Experimentally, ZrN (Fm-3m) has a plasma energy of 7.35 eV (film, 295 K, Drude-Lorentz fit to published optical spectra). When ZrN [P63/mmc] is calculated with r2SCAN, the phonon-limited resistivity along the most conductive direction at room temperature is 25.24 μΩ-cm, the ρ_max/ρ_min over crystal directions is 1.73, the phonon contribution to the resistivity at 77 K (Ziman formula, r2SCAN meta-GGA) is 2.30 μΩ-cm, the r2SCAN relative temperature coefficient of the electron-phonon resistivity, d(ln ρ)/dT, at room temperature is 0.437 % per K, the Drude momentum relaxation time at room temperature calculated with r²SCAN is 12.1 fs and the plasma energy ħω_p (r2SCAN) is 3.70 eV. When TlBa₂BiO₆ [C2/m] is calculated with r2SCAN, the nearest-neighbour bond length d(Bi–O) is 2.11 angstrom, the nearest-neighbour bond length d(Tl–O) is 2.23 angstrom and the nearest-neighbour bond length d(Ba–O) is 2.69 angstrom. We ran r2SCAN on SrPd₂Zn₅ [Immm] and found that its shear modulus G is 20.8 GPa, its Young's modulus is 56.3 GPa, its Poisson's ratio (μ) is 0.35, its mass density is 7.09 g/cm^3 and its bulk modulus is 63.4 GPa. We ran r2SCAN with HSE06 band edges on a fluorine vacancy in SrYF₅ [C2/c] (8f (0.24, 0.46, 0.6)) (remark: further charges may be stable) and found that its 0–0 transition energy for hole capture starting from charge state 0 is 7.40 eV, its mean phonon energy ħω for hole capture at q = 0 is 36 meV and its PL band maximum ħω_max for radiative capture of a VBM hole in charge state 0 is 5.38 eV. When Tl3TiOF5 [P1] is calculated with r2SCAN, the average Bader volume of Tl is 29.1 Å^3, the average Bader volume of Ti is 6.8 Å^3, the average Bader volume of O is 15.6 Å^3 and the average Bader volume of F is 14.7 Å^3. We ran r2SCAN on InZnGa₆ [P4/mmm] and found that its lowest zone-centre optic mode frequency (negative when imaginary) is -57.61 cm^-1. In the lab, FeGe2 (I4/mcm) shows a density of 7.7 g/cm³ (tetragonal). When FeGe2 [I4/mcm] is calculated with r2SCAN, the shear modulus G is 88.2 GPa, the Young's modulus is 212 GPa, the Poisson's ratio (μ) is 0.20, the mass density is 7.77 g/cm^3, the bulk modulus is 118 GPa and the AU is 0.55. When BeSiSb₂ [I4̄2d] is calculated with r2SCAN+rVV10 and r2SCAN (remark: signs depend on the cell's orientation), the piezoelectric coefficient d14 is -1.6 pC/N and the piezoelectric coefficient d36 is -1.5 pC/N. When MoNiIr [P2₁/m] is calculated with r2SCAN, the abs. cross section per particle volume (small sphere in water, 400–700 nm) is 7.3 μm²/μm³ and the abs. cross section per particle volume (small sphere in water, 700–1350 nm) is 2.7 μm²/μm³. When conduction electrons in MgSO₄ (magnesium sulfate) [Pnma] is calculated with HSE06 with spin–orbit coupling, the Seebeck coefficient (1e+18 cm⁻³ doping, 300 K) is -405 uV/K, the Seebeck coefficient (1e+19 cm⁻³ doping, 300 K) is -214 uV/K and the Seebeck coefficient (1e+20 cm⁻³ doping, 300 K) is -69 uV/K. When NaAlPb2O6 [R3] is calculated with SCAN (remark: doubtful), the hole effective mass mh* harmonically averaged over directions is 3.089 m_e. We ran HSE06 with spin–orbit coupling on Al₀.₄₃₇₅Ga₀.₅₆₂₅As₀.₄₃₇₅Sb₀.₅₆₂₅/AlAsSb (Sb content 18.75%), strained to InP (001) and found that its CBO (AlAs₀.₈₁₂₅Sb₀.₁₈₇₅ − Al₀.₄₃₇₅Ga₀.₅₆₂₅As₀.₄₃₇₅Sb₀.₅₆₂₅) is -0.315 eV, its VBO (Al₀.₄₃₇₅Ga₀.₅₆₂₅As₀.₄₃₇₅Sb₀.₅₆₂₅ − AlAs₀.₈₁₂₅Sb₀.₁₈₇₅) is 0.522 eV, its calculated band gap of Al₀.₄₃₇₅Ga₀.₅₆₂₅As₀.₄₃₇₅Sb₀.₅₆₂₅ is 1.284 eV and its calculated band gap of AlAs₀.₈₁₂₅Sb₀.₁₈₇₅ is 1.491 eV. We ran AM05 on WSi₂C₃ [P3m1] and found that its near-Fermi-level density of states (DOS, window half-width ≈ 0.4 eV) is 0.298 states/eV per atom. We ran r2SCAN+rVV10 on BaSb [P6̄m2] and found that its F_vib(50 K) is 14 meV atom⁻¹, its F_vib(100 K) is 5 meV atom⁻¹, its F_vib(200 K) is -28 meV atom⁻¹, its F_vib(298 K) is -73 meV atom⁻¹, its F_vib(600 K) is -256 meV atom⁻¹ and its F_vib(1000 K) is -559 meV atom⁻¹. When gasparite-(La) (lanthanum arsenate) (T = 600 K) is calculated with r2SCAN, the ω at 50% κph accumulation (100 nm grains) is 61 cm^-1 and the ω at 90% κph accumulation (100 nm grains) is 401 cm^-1. We ran r2SCAN+rVV10 on Li2CeP2 [P-3m1] (temperature: 300, grain: 50) and found that its c-axis κ_lat at room temperature from first-principles Boltzmann transport (r²SCAN) is 7.94 W/m·K and its r²SCAN+vdW ratio κph(50 nm grains)/κph(bulk) at room temperature is 42 %. We ran r2SCAN on NbIn₅Al [P4/mmm] and found that its calculated band gap is 0.00 eV. We ran r2SCAN on Li₃NpV₂Se₆ [P1̄] and found that its neptunium 6d occupation number per atom is 2.4, its neptunium 5f occupation number per atom is 4.0, its Np 5f-band center vs. VBM (occupied states) is -0.96 eV, its vanadium 3d occupation number per atom is 3.7, its V 3d-band center vs. VBM (occupied states) is -1.40 eV and its selenium 4p occupation number per atom is 4.8. We ran r2SCAN with spin–orbit coupling on holes in Ba₂P₂TeO₉ [P1̄] and found that its Seebeck coefficient (1e+18 cm⁻³ doping, 900 K) is 763 uV/K, its Seebeck coefficient (1e+19 cm⁻³ doping, 900 K) is 565 uV/K, its Seebeck coefficient (1e+20 cm⁻³ doping, 900 K) is 366 uV/K and its Seebeck coefficient (1e+21 cm⁻³ doping, 900 K) is 167 uV/K. We ran r2SCAN with HSE06 band edges on a substitutional fluorine impurity at the oxygen site in Ag₂W₂O₇ (silver ditungstate) [P1̄] (Wyckoff position 2i (0.17, 0.51, 0.7), chemical potentials set by the decomposition products) (remark: further charges may be stable) and found that its formation energy at the VBM for charge state 0 is 1.52 eV. When Re₂O₇ (rhenium(VII) oxide) [P2₁2₁2₁] is calculated with r2SCAN with spin–orbit coupling, the SOC-induced valence-band spin splitting is 0.00 meV and the SOC-induced conduction-band spin splitting is 7 meV. When Rb₂CuCl₄ (rubidium tetrachlorocuprate) [Cmce] is calculated with vdW-DF3-opt2, the effective isotropic shear modulus μ is 8.44 GPa, the polycrystalline elastic modulus E is 22.0 GPa, the Poisson's ratio (polycrystalline average) is 0.301, the c11 is 47.3 GPa, the c12 is 13.9 GPa and the c13 is 13.7 GPa. When SrPd₂Al₈ [C2/m] is calculated with r2SCAN, the dip position in the reflection spectrum is 540 nm and the dip reflectivity R_dip is 56 %. We ran r2SCAN on CaLaNi [Cmcm] and found that its width of the energy range where the principal components of Re ε differ in sign is 0.00 eV and its mean imaginary part of the interband dielectric function from 800 to 2500 nm is 33. We ran r2SCAN+SOC on a (100) slab of Ca₃Pd₂Au₇ [C2/m] (film thickness 4.5 Å) (remark: doubtful) and found that its near-Fermi-level density of states (DOS, window half-width ≈ 0.2 eV) is 0.426 states/eV per atom. When Cu₃Se₂F₂ [P2₁/c] is calculated with r2SCAN, the electronic DOS at the Fermi energy is 0.14 per eV per atom. We ran r2SCAN on CaAu₅Zn₂ [Immm] and found that its gold 5d occupation number per atom is 9.8, its EF-referenced center of mass of the occupied Au 5d partial DOS is -4.55 eV, its zinc 3d occupation number per atom is 10 and its EF-referenced center of mass of the occupied Zn 3d partial DOS is -7.60 eV. We ran r2SCAN on In2VF6 [C2/m] (spins alternating (110) planes) and found that its largest single-site spin moment (m_max) is 1.091 Bohr magnetons. When C2/c SrSiO3(11-1) on Fm-3m NdN(100) is calculated with r2SCAN+rVV10, the work of separation per unit area is 0.57 J/m2, the shortest distance across the interface is 2.35 angstrom and the interfacial dipole shift is 0.08 eV. When V₃Mo₃Al₂C₄ [P3m1] (keeping the Ta₃Mo₃Al₂C₄ lattice) is calculated with MS1, the near-Fermi-level density of states (DOS, window half-width ≈ 0.4 eV) is 0.697 states/eV per atom. We ran r2SCAN on Cr3Zn2N [P4132] (remark: metallic, and in good metals electrons carry most of the heat) and found that its Pugh's ductility index (B/G) is 1.38, its longitudinal wave speed cL is 6.10 km/s, its speed of sound (transverse waves) is 3.70 km/s, its average speed of sound is 4.09 km/s, its ΘD is 531 K and its theoretical minimum κL is 1.4 W/m·K. When MgYPdCu [F4̄3m] is calculated with WC, the calculated band gap is 0.00 eV.